Simulation summary

compound & space group & experiment & method & mean linear thermal expansion coefficient at 300 K [10⁻⁶/K] & mean Grüneisen parameter at 300 K & heat capacity at constant pressure at 300 K [J/(mol K)] & entropy at 298.15 K [J/(mol K)] \\
\hline
tetragonal LaO4V & - & LaO4V (P21/c): linear thermal expansion coefficient 9.74 10⁻⁶/K (303 to 1173 K, high-temperature powder XRD) & r²SCAN & 2.967 & 0.484 & 113.16 & 125.64 \\
fluorite-type CoSi2 & Fm-3m, No. 225 & linear thermal expansion coefficient 10.14 10⁻⁶/K, heat capacity 65.47 J/(mol K) (298.15 K), standard entropy 15.3 cal/(mol K) (CaF2 type, 298 K) & PET-OMAD-S (machine-learned potential) & 6.428 & 1.341 & 63.69 & 59.34 \\
intermetallic MgTiCu2 & Fm-3m, No. 225 & - & r²SCAN & 13.25 & 1.670 & 95.72 & 126.28 \\
ordered SrBr1.5Cl0.5 & P-4m2, No. 115 & - & PET-OMAD-S (machine-learned potential) & 27.79 & 2.061 & 77.10 & 137.64 \\